{"formula": "Hf₂Si on top of Si(100), with Sc segregation", "xc": "r²SCAN", "interfacial energy [J m-2]": 0.73}
{"formula": "Pt-Ag compound Pt₈Ag", "sg": "I4/mmm, #139", "xc": "GGA-PBEsol", "mean density of states in a window of roughly ±0.2 eV centred on E_F [states/eV per atom]": 1.492, "G_H [GPa]": 75.34, "modulus of elasticity (Hill average) [GPa]": 206.6, "elastic constant C11 [GPa]": 379.6, "elastic constant C12 [GPa]": 189.8, "elastic constant C13 [GPa]": 230.3}
{"formula": "B2 TiOs", "case": "(110) surface", "xc": "r²SCAN", "E_surf [J m-2]": 3.2}
{"formula": "Fr₂PuBr₆ (francium plutonium bromide)", "sg": "Fm3̄m, #225", "xc": "r2SCAN+rVV10 shifted to the HSE06 gap", "static refractive index n(0)": 1.86, "optical dielectric constant": 3.47, "optical constant n at 589 nm": 1.93, "photon energy hν at the 1 per micron onset of direct absorption [eV]": 2.69, "calculated absorption threshold measured from the band-gap energy [eV]": 0.31, "photon energy hν at the 10 per micron onset of direct absorption [eV]": 3.55}
{"formula": "BaSrF₄ (barium strontium fluoride)", "sg": "I4₁/amd, #141", "case": "conduction electrons", "xc": "r2SCAN + spin-orbit coupling", "300 K Seebeck coefficient when doped to 1e+18 carriers per cubic centimeter [μV/K]": -409, "300 K Seebeck coefficient when doped to 1e+19 carriers per cubic centimeter [μV/K]": -218, "300 K Seebeck coefficient when doped to 1e+20 carriers per cubic centimeter [μV/K]": -71}
{"formula": "amorphous Zr2Al2O7", "case": "interstitial C", "xc": "HSE06", "remark": "this method failed its lab check; a learned potential made the glass", "standard deviation over sites of the +1/-2 transition level above the valence band edge [eV]": 0.22, "standard deviation over sites of the +2/-4 transition level above the valence band edge [eV]": 0.21}
{"formula": "ZrTiNi₂H₆ (zirconium titanium nickel hydride)", "sg": "Amm2, #38", "xc": "PBEsol+DMFT at 600 K with a fixed double counting", "magnetic-ion PDOS normalized to the total DOS at the poorer DMFT gap edge (0 when the gap is absent or determined by a wide band) [%]": 0.00}
{"formula": "NiSi₂(110)/Cu₂HgGeS₄(001) interface", "xc": "r2SCAN+rVV10", "remark": "this method failed a lab check: work of separation", "work of separation [J m-2]": 0.798}
{"formula": "AuInTe₂ (gold indium telluride)", "sg": "I4̄2m, #121", "xc": "r2SCAN + spin-orbit coupling", "S_undoped(900 K) with DOS scattering [μV/K]": -715}
{"formula": "C-type promethium oxide", "case": "at 300 K", "xc": "r²SCAN", "frequency ω at which the normalized cumulative κ_L reaches 50% [1/cm]": 45, "frequency ω at which the normalized cumulative κ_L reaches 90% [1/cm]": 107}
{"formula": "MgSn₄Se₅ (magnesium tin selenide)", "sg": "R3̄m, #166", "case": "-1% biaxial strain in the (0001) plane", "xc": "r²SCAN", "remark": "without LO-TO splitting", "top zone-centre optical mode [1/cm]": 237}
{"formula": "Na₂PdBr₆ (sodium palladium bromide)", "sg": "P2₁/c, #14", "xc": "r2SCAN+rVV10", "formation energy from the elements [eV atom⁻¹]": -1.0}
{"formula": "Na₂GdIO₆", "sg": "P2₁/c, #14", "xc": "r²SCAN", "n-type DOS effective mass [m0]": 1.2, "300 K effective density of conduction-band states N_C [cm^-3]": 3.3e+19, "energy separation to the next conduction band of the same spin [eV]": 0.06, "effective mass of holes [m0]": 4.4, "m_dh* [m0]": 8.0, "N_V (300 K) [cm^-3]": 5.6e+20}
{"formula": "titanium tin carbide MAX phase", "measured": "shear modulus = 83.9 GPa, Young's modulus = 207.4 GPa, Poisson's ratio = 0.24", "xc": "PBE+D3", "rigidity modulus μ of the isotropic aggregate [GPa]": 104, "isotropic Young's modulus [GPa]": 253, "isotropic Poisson ratio ν": 0.218, "elastic constant C11 [GPa]": 283, "elastic constant C12 [GPa]": 84.9, "elastic constant C13 [GPa]": 81.6}
{"formula": "amorphous Hf₂₆.₅Nb₅.₈O₆₇.₆", "xc": "r²SCAN", "remark": "a learned potential made the glass", "static relative permittivity ε_r": 19.812}
{"formula": "Fe2GaO4", "sg": "C2/c", "xc": "r2SCAN+U", "modulus of rigidity [GPa]": 75.3, "Young's modulus E [GPa]": 200, "Poisson's coefficient ν": 0.33, "volumetric mass density [g cm⁻³]": 5.48, "bulk modulus [GPa]": 196, "A^U": 0.15}
{"formula": "Rb₃KOs₂O₈ (rubidium potassium osmium oxide)", "sg": "P3̄m1, #164", "xc": "r²SCAN", "electron effective mass [m0]": 11.00}
{"formula": "Ca2Zr3O8", "sg": "C2/m", "xc": "r²SCAN", "V/N [Å3/atom]": 14}
{"formula": "Mn₅S₂Te₃", "sg": "R3m, #160", "xc": "r²SCAN", "remark": "not the ground state", "volumetric mass density [g cm⁻³]": 4.265, "average nearest-neighbor distance [angstrom]": 2.563, "a [angstrom]": 4.282, "unit-cell parameter c [angstrom]": 53.08, "mean bond length between the Mn site and its 4 nearest neighbours [angstrom]": 2.641}
{"formula": "Sc₂W₄Si₅ (scandium tungsten silicide)", "sg": "Ibam, #72", "xc": "r²SCAN", "electric field gradient V_zz at Sc [×10²¹ V/m²]": -1.25, "(V_xx − V_yy)/V_zz at the Sc site": 0.77, "modulus of the scandium nuclear quadrupole coupling e²Qq/h [MHz]": 6.67, "position of the highest-frequency peak in the scandium NQR spectrum [MHz]": 1.34}
{"formula": "TiRu3Al2", "sg": "P4/mmm", "xc": "r²SCAN", "incompressibility [GPa]": 224}
{"formula": "manganese selenite (MnSeO₃)", "sg": "Pnma, #62", "xc": "r2SCAN+U", "C44 [GPa]": 63.4, "C55 [GPa]": 42.5, "C66 [GPa]": 37.3}
{"formula": "CuCdGaS3", "sg": "Cm", "case": "Mg on Ga's site", "xc": "r2SCAN with HSE06 band edges", "number of unpaired electrons in the 0 charge state": 1, "number of unpaired electrons in the -1 charge state": 0.00}
{"formula": "I4/mmm NbPd3(001) on Fm-3m LuN(100)", "xc": "r2SCAN+rVV10", "remark": "this method failed a lab check: work of separation", "work of separation [J m-2]": 2.14}
{"formula": "Zn3InAlSe5S", "sg": "R3", "xc": "CAM-B3LYP", "remark": "doubtful: it includes the strain energy of another functional's geometry", "energy relative to the composition-weighted average of Zn₃InAlSe₆ and Zn₃InAlS₆ in their R3 forms [meV per atom]": 6.906}
{"formula": "lanthanum(III) molybdate (La₂Mo₃O₁₂)", "sg": "P4̄2₁m, #113", "xc": "r²SCAN", "Pugh's ratio B/G": 2.33, "longitudinal sound velocity v_L [km/s]": 4.56, "shear-wave speed c_s [km/s]": 2.38, "average sound velocity [km/s]": 2.66, "Debye temperature [K]": 297, "minimum lattice thermal conductivity [W/mK]": 0.73}
{"formula": "Sr2PO3N", "sg": "Pnma", "case": "N on O's site, site 8d at 0.23 0.53 0.33, in the growth that favours it most", "xc": "r2SCAN with HSE06 band edges", "energy of formation for net charge -1 with the electron chemical potential at the VBM [eV]": 2.78}
{"formula": "Ba₂TiRuO₆ (barium titanium ruthenium oxide)", "sg": "Fm3̄m, #225", "xc": "HSE06", "calculated band gap E_g [eV]": 0.5}
{"formula": "CsSrTaS₄ (cesium strontium tantalum sulfide)", "sg": "P2₁/m, #11", "xc": "r2SCAN+rVV10", "energy above the convex hull [meV per atom]": 0.0, "cohesive energy of the solid [eV atom⁻¹]": 5.04, "volumetric mass density [g cm⁻³]": 4.06, "ΔH_f (incl. SOC) [eV atom⁻¹]": -1.698}
{"formula": "La₃GaO₆ (lanthanum gallium oxide)", "sg": "Cmc2₁, #36", "case": "Mg atom occupying a Ga lattice site (Mg_Ga)", "xc": "r2SCAN with HSE06 band edges", "trap level E_t − E_v (0/-1) [eV]": 1.00, "trap depth E_c − E_t (0/-1) [eV]": 4.48}
{"formula": "RbAgBrCl", "sg": "Cmcm, #63", "xc": "r2SCAN+rVV10", "n-type DOS effective mass [m0]": 0.37, "300 K effective density of conduction-band states N_C [cm^-3]": 5.5e+18, "energy separation to the next conduction band [eV]": 1.07, "effective mass of holes [m0]": 1.2, "m_dh* [m0]": 5.6, "N_V (300 K) [cm^-3]": 3.3e+20}
{"formula": "Ni-Al compound NiAl₅", "sg": "I4/mcm, #140", "xc": "r²SCAN", "magnetization M [μB per atom]": 0.0}